DFT results

When B₂Ca₂GeO₇ [No. 113] is calculated with DFT (r2SCAN), the electron occupation of the 4s subshell per germanium atom is 0.6, the occupied Ge 4s band center relative to the valence band maximum is -7.76 eV, the electron occupation of the 4p subshell per germanium atom is 1.0, the occupied Ge 4p band center relative to the valence band maximum is -4.63 eV, the electron occupation of the 2p subshell per boron atom is 1.0 and the occupied B 2p band center relative to the valence band maximum is -4.81 eV.

We ran DFT (r2SCAN) on O₃SZn₄ [No. 121] (temp. 300 K) and found that its median mean free path (MFP) of heat-conducting phonons is 170 nm, its median vg of heat-carrying phonons is 3.0 km/s and its median τph (heat carriers) is 50 ps.

When CuNdTe₂ [No. 14] is calculated with r2SCAN with independent particles and HSE06's gap, the polarization anisotropy of the absorption onset is 0.47 eV, the high-frequency dielectric constant ε∞ in the independent-particle approximation is 11.37, the photovoltaic efficiency limit for an absorber thickness of 30 nm is 12.5 % and the α at λ = 589 nm is 14.13 per μm.

We ran PET-OMAD-S (machine-learned potential) on KHSe [Cc] (remark: without LO-TO splitting) and found that its ω_max(Γ) is 2289 1/cm.

We ran HSE06 + spin-orbit coupling on Ag₂GeO₃ [No. 19] and found that its intrinsic a-axis conductivity per unit relaxation time (σa/τ) at T = 900 K is 0.0033 ×10¹⁸ per Ω m s, its ratio of b-axis electrical conductivity to relaxation time at 900 K without doping is 0.0025 ×10¹⁸ per Ω m s and its undoped electrical conductivity over relaxation time along the c axis at 900 K is 0.0037 ×10¹⁸ per Ω m s.

When C₄HfMo₃ [No. 65] is calculated with DFT (PBEsol), the volume is 11 Å3/atom.

When CCs₃O₈V [No. 8] is calculated with DFT (r2SCAN), the Cs-projected ⟨ωph⟩ is 61 1/cm, the V-projected ⟨ωph⟩ is 393 1/cm, the C-projected ⟨ωph⟩ is 990 1/cm and the O-projected ⟨ωph⟩ is 441 1/cm.

We ran DFT (r2SCAN) on Ba₃O₉TiZr₂ [No. 164] and found that its computed minimum direct band gap is 3.18 eV.

We ran DFT (r2SCAN) on CaCu [P21/m] and found that its single-crystal elastic constant C46 is 0.2 GPa.

When CuSnZr [No. 186] is calculated with PET-OMat-S (machine-learned potential), the compression modulus is 102 GPa.

When a neutral O vacancy in β-CrPO4 [Cmcm] (site 8f at 0 0.25 0.04, O-rich) is calculated with r2SCAN+U, the change in net magnetic moment is 0.0 μ_B.

We ran DFT (r2SCAN) on Mg7Ag2Au2 [Imm2] and found that its computed band gap with SOC is 0.00 eV.

When NdO₈RbW₂ [No. 15] (temp. 300 K) is calculated with DFT (r2SCAN), the lattice thermal conductivity κL of an individual 100 nm crystallite along the a axis is 2.2 W/m·K, the intragrain lattice thermal conductivity along b for a grain size of 100 nm is 1.8 W/m·K and the κL along c in a single 100 nm grain is 2.7 W/m·K.

When KO₈Os₂ [No. 2] is calculated with r2SCAN+rVV10, the magnetic moment per atom is 0.1 Bohr magnetons per atom.

We ran DFT (r2SCAN) on BaCs₄O₁₈P₆ [No. 159] and found that its shortest P–O bond length is 1.48 Å, its shortest Ba–O bond length is 2.79 Å and its shortest Cs–O bond length is 3.03 Å.

When CCrRu₂Sc [No. 123] is calculated with DFT (r2SCAN), the zz component of the Sc electric-field-gradient tensor in its principal axis system is -1.49 ×10²¹ V/m², the asymmetry parameter of the electric field gradient at Sc is 0.00, the magnitude of CQ(Sc) is 7.92 MHz, the position of the highest-frequency peak in the scandium NQR spectrum is 1.70 MHz, the zz component of the Cr electric-field-gradient tensor in its principal axis system is -8.61 ×10²¹ V/m² and the asymmetry parameter of the electric field gradient at Cr is 0.00.

When PtSe₂Te₃Y₆ [No. 12] is calculated with r2SCAN+rVV10 (remark: metallic, and in good metals electrons carry most of the heat), the B/G is 1.79, the longitudinal speed of sound is 4.24 km/s, the shear sound velocity is 2.40 km/s, the Debye sound velocity vD is 2.67 km/s, the Debye temperature TD is 266 K and the theoretical minimum κL is 0.56 W/m·K.

We ran r2SCAN+U on O₆Ti₂W [No. 12] and found that its ρ is 6.49 g/cm3.

We ran DFT (r2SCAN) on AuInNiSc [No. 216] and found that its N_3d(EF) of Sc in states/(eV·Sc atom) is 0.71, its N_3d(EF) of Ni in states/(eV·Ni atom) is 0.69, its N_5d(EF) of Au in states/(eV·Au atom) is 0.11, its N_5s(EF) of In in states/(eV·In atom) is 0.039 and its N_5p(EF) of In in states/(eV·In atom) is 0.42.

When LuScMn4C4 [F222] (+3.6% biaxial strain in the (001) plane, other dimensions held) is calculated with DFT (PBEsol), the electronic DOS in a window of about ±0.2 eV centered on the Fermi energy is 0.809 states/eV per atom, the strain energy per atom is 46.80 meV atom⁻¹ and the ⟨σ∥⟩ (tension positive) is 18.00 GPa.

When Ca₆Cu₂Sn₇(201) [No. 12] (terminated by Sn over Ca) is calculated with DFT (r2SCAN), the E_vac − EF is 3.4 eV.

We ran DFT (r2SCAN) on Ge₂Ir₂La₄Sn₃ [No. 12] and found that its C_abs/V of a small sphere in water (400–700 nm) is 14 μm²/μm³ and its C_abs/V of a small sphere in water (700–1350 nm) is 5.4 μm²/μm³.

We ran DD-RSH-CAM on a C_O center in CaO₁₀S₃ [No. 14] (reduced coordinates (0.18, 0.65, 0.35), position 4e) and found that its (2+/+) charge transition level above the VBM is 3.69 eV, its (2+/+) charge transition level below the CBM is 6.96 eV, its (+/0) charge transition level above the VBM is 4.71 eV and its (+/0) charge transition level below the CBM is 5.94 eV.

When pyrochlore Gd₂O₇Sn₂ is calculated with DFT (r2SCAN), the vibrational free energy F_vib at T = 50 K is 62 meV atom⁻¹, the vibrational free energy F_vib at T = 100 K is 61 meV atom⁻¹, the vibrational free energy F_vib at T = 200 K is 51 meV atom⁻¹, the vibrational free energy F_vib at T = 298 K is 33 meV atom⁻¹, the vibrational free energy F_vib at T = 600 K is -59 meV atom⁻¹ and the vibrational free energy F_vib at T = 1000 K is -235 meV atom⁻¹.

When M-YTaO4 [C2/c] is calculated with DFT (PBEsol) (remark: without LO-TO splitting), the ω_max(Γ) is 805 1/cm. In the lab, YTaO4 (C2/c) shows a highest zone-centre phonon of 825 cm⁻¹ (powder, Raman at room temperature).

When InPdTi₂ [No. 123] is calculated with DFT (r2SCAN), the lightness (L*) is 76, the CIE a* is 0.00, the yellowness (b*) is 1 and the metric chroma C*ab is 1.

We ran DFT (r2SCAN) on Cu₆GeMoS₈ [No. 216] and found that its occupied Mo 4d band center relative to the valence band maximum is -3.62 eV, its electron occupation of the 3p subshell per sulfur atom is 4.7 and its occupied S 3p band center relative to the valence band maximum is -4.16 eV.

We ran DFT (r2SCAN) on CaCu₂Pd₄ [No. 139] (remark: metallic, and in good metals electrons carry most of the heat) and found that its B/G is 4.03, its longitudinal speed of sound is 4.37 km/s, its shear sound velocity is 1.89 km/s, its Debye sound velocity vD is 2.13 km/s, its Debye temperature TD is 253 K and its theoretical minimum κL is 0.72 W/m·K.

When K₂P₂S₇Sm [No. 5] is calculated with r2SCAN+rVV10 shifted to the HSE06 gap (remark: 4f levels left out), the photon energy at which the direct absorption coefficient reaches 1 μm⁻¹ is 3.64 eV, the computed E_onset − Eg is 0.32 eV, the photon energy at which the direct absorption coefficient reaches 10 μm⁻¹ is 4.12 eV, the α at 589 nm (direct transitions only) is 0.00 per μm and the limiting efficiency of a 0.5-micrometre-thick solar cell based on the direct absorption spectrum is 1.0 %.

We ran M06 on Na2GeMoN4 [I-4] (+1.6% uniaxial strain along [001], other dimensions held) and found that its computed VBM–CBM gap is 3.7 eV.

We ran PBEsol+SOC on Cl₂Cs₂F₄Ti [No. 12] (+1.6% biaxial strain parallel to (001)) and found that its computed VBM–CBM gap is 3.4 eV.

When Ba₃In₂O₆ [No. 139] (strained +1.5% in shear between [110] and [001]) is calculated with PET-MAD-S 1.6 (machine-learned potential) (remark: without LO-TO splitting), the ω_max(Γ) is 583 1/cm.